DFT results

At the r2SCAN+rVV10 level, a self-trapped hole in MgCd3Te4 (Amm2) (remark: no self-trapped carrier was found) shows an E_trap of 0.00 eV.

At the r2SCAN level, MgZrIrCo intermetallic (F-43m) (remark: without LO-TO splitting) shows a highest optical phonon frequency at Γ of 313 cm⁻¹.

Measurements on SnS (Pnma) find a volume of 24.31 Å³/atom (diffraction). According to r2SCAN, tin sulfide (SnS) (I4/m) has a V/N of 30.5 Å^3/atom.

At the HSE06 level, iron titanium oxide (FeTi₂O₅) (Cmcm) shows a maximum phonon frequency ω_max at Γ (HSE06, no NAC) of 778 cm⁻¹, a Raman scattering efficiency of the strongest peak above 50 cm⁻¹ (HSE06) of 1919.6 10⁻⁹ per cm and steradian, a HSE06 differential Raman cross section per unit volume summed over all non-LO lines above 50 cm⁻¹ of 4954.0 10⁻⁹ per cm and steradian, a fraction of the total integrated Raman intensity in the strongest peak (HSE06) of 39 % and a HSE06 Raman shift of the most intense line of 778 cm⁻¹.

According to r2SCAN+U, rubidium scandium plutonium oxide (Rb₂ScPu₃O₁₂) (C2/m) has a n(Pu 5f) per atom summed over filled states of 4.7, an occupied Pu 5f band center relative to the valence band maximum of -2.03 eV, a n(O 2p) per atom summed over filled states of 4.5 and an occupied O 2p band center relative to the valence band maximum of -2.62 eV.

According to r2SCAN+rVV10, C₇H₄ONBr (P2₁) has a n(N 2p) per atom summed over filled states of 3.3, an occupied N 2p band center relative to the valence band maximum of -3.48 eV, a n(Br 4p) per atom summed over filled states of 5.0 and an occupied Br 4p band center relative to the valence band maximum of -2.44 eV.

At the r2SCAN level, La₂NiPt₃Ga₄ intermetallic (P-4m2) shows a CIELAB lightness of 78, an a* of 1, a color parameter b* of 6 and a chroma in the CIE L*a*b* colour space of 6.

According to r2SCAN + spin-orbit coupling, holes in SmO₂H₂Cl (Pnma) has a maximum PF/τ at room temperature of 7.2 ×10¹⁰ W/(m K² s), a maximum PF/τ at 600 K of 20 ×10¹⁰ W/(m K² s) and a maximum PF/τ at 900 K of 30 ×10¹⁰ W/(m K² s).

At the r2SCAN level, Cu4Au4Ge (I4/mmm) shows a partial DOS of Cu 3d states at E_F per eV and Cu atom of 0.10, a partial DOS of Au 5d states at E_F per eV and Au atom of 0.086, a partial DOS of Ge 4s states at E_F per eV and Ge atom of 0.082 and a partial DOS of Ge 4p states at E_F per eV and Ge atom of 0.50.

At the r2SCAN level, YNiCu₂Ga₄ intermetallic (R-3m) shows an ε_2^inter(3 eV) of 14 and an ε_2^inter(5 eV) of 9.7.

According to HSE06, interstitial H in CaB5O8(OH)·H2O (P21/c) has an E(-1/+1) - E_VBM of 4.25 eV and an E_CBM - E(-1/+1) of 3.08 eV.

According to r2SCAN, scandium rhodium selenide (Sc₇Rh₂Se₂) (Imm2) has an average Bader volume of Sc of 13.4 Å³, an average Bader volume of Rh of 35.2 Å³ and an average Bader volume of Se of 29.3 Å³.

According to r2SCAN+rVV10, C₁₁H₁₃FO₄ (C2) has a V/N of 8.4 Å^3/atom.

According to r2SCAN, Sr₃Au₂Al₇ intermetallic (R-3m) has a volume-normalized absorption cross section of a small nanosphere in water (400–700 nm) of 18 μm²/μm³ and a volume-normalized absorption cross section of a small nanosphere in water (700–1350 nm) of 5.0 μm²/μm³.

At the r2SCAN+rVV10 level, Cs2SrCaI6 (Fm-3m) shows a V/N of 48.4 Å^3/atom.

At the r2SCAN + spin-orbit coupling level, Y₃SbO₃ (C2/m) (remark: The undoped crystal's own electrons and holes change the coefficient by 10 μV/K or more up to 10¹⁸ per cm³ at 600 K and up to 10¹⁹ at 900 K, and the second set's often at heavier doping and lower temperature too. Those values hang on the gap, and on giving electrons and holes the same relaxation time. r2SCAN usually makes a gap too narrow. HSE06 gives these bands a gap of 0.95 eV) shows a S (undoped, highest-σ direction, 600 K) of 620 μV K⁻¹, a S (undoped, highest-σ direction, 900 K) of 444 μV K⁻¹, a thermopower S at 600 K (undoped, direction of second-highest electrical conductivity) of -178 μV K⁻¹, a thermopower S at 900 K (undoped, direction of second-highest electrical conductivity) of -163 μV K⁻¹, an intrinsic thermopower along the third most conductive direction at 600 K of -74 μV K⁻¹ and an intrinsic thermopower along the third most conductive direction at 900 K of -119 μV K⁻¹.